Li$_{5}$CuO$_{4}$ in P$\bar{1}$ was studied in HSE06 hybrid DFT, where its calculated band gap equals 2.34 eV. Within DFT (PBE), Mg$_{2}$Zr$_{2}$Se$_{3}$S$_{2}$ in P$\bar{3}$m1 is found to have a magnetic moment of 0.00 μB per atom. MoOsH in Pmma was studied in r2SCAN meta-GGA, where its density equals 15.25 g/cm³, its energy above competing phases equals 28 meV/atom, its cohesive energy equals 5.36 eV/atom and its states at Fermi level equals 0.461 per eV per atom. LiSrH$_{2}$Br in P4mm was studied in r2SCAN meta-GGA, where its volume equals 19.4 Å³ per atom. Within DFT (PBEsol), ZrRuB$_{3}$ in Cmcm is found to have a volume of 9.8 Å³ per atom. Within r2SCAN meta-GGA, CeFe4As12 in Im-3 is found to have a largest atomic moment of 0.68 μB, a magnetisation of 0.00 T and a size of the spin polarisation at Fermi level of 100 %. Within HSE06 hybrid DFT, InPS$_{4}$ in I$\bar{4}$ is found to have a calculated least direct gap of 3.50 eV. Experiment gives InPS4 (I-4) a band gap of 3.44 eV. Within PW91, Hf$_{2}$ZrTiO$_{8}$ in P$\bar{4}$2m (-2.4% biaxial strain parallel to (001)) (remark: doubtful) is found to have a hole mass (harmonic mean over directions) of 2.442 m_e.